DFT results

Compound & Symmetry & Case & Theory & Volume per atom [Å³ per atom] & measured \\
\hline
Hf2TiO6 & C2/m & - & MS0 & 13.5 & - \\
BaCa2Cu2Si2 & R-3m & - & optPBE-vdW & 26.8 & - \\
MgCN2 & R-3m & - & PET-OMAD-S (machine-learned potential) & 10.8 & - \\
tetragonal Ir2CaSiGe & I4mm, tetragonal & (100) plane strained biaxially by +2% & PET-OMat-S (machine-learned potential) & 18.1 & - \\
tetragonal Ga2AgNaS4 & I-4, tetragonal & - & r²SCAN+rVV10 & 21.9 & - \\
monoclinic CdSbO2F & P21/m, monoclinic & - & r²SCAN+rVV10 & 15.2 & - \\
GaSb-I & - & - & DFT-LDA & 27.6 & - \\
monoclinic Hf3P2S3 & C2/m, monoclinic & - & r²SCAN+rVV10 & 18.3 & - \\
monoclinic UCaBa2O6 & C2/m, monoclinic & - & r²SCAN & 16.4 & - \\
tetragonal CuPdAsO & P4/nmm, tetragonal & (001) plane strained biaxially by -0.75% & SevenNet-l3i5 (machine-learned potential) & 17.0 & - \\
tetragonal La4NS3 & I4/mmm, tetragonal & - & r²SCAN & 24.0 & - \\
Zr3Ta3N & Fd-3m & - & r²SCAN & 18.0 & - \\
hexagonal HfSe & P63/mmc, hexagonal & - & OFR2 & 18.8 & - \\
ScNi2Sn & P63/mmc & - & r²SCAN & 15.8 & ScNi2Sn (Fm-3m): volume 15.10 Å³/atom (diffraction) \\
Sb4SSe3Te2 & R3m & - & rVV10 & 29.5 & - \\
tetragonal Zn2AuSrGe & I4mm, tetragonal & - & r²SCAN & 20.5 & - \\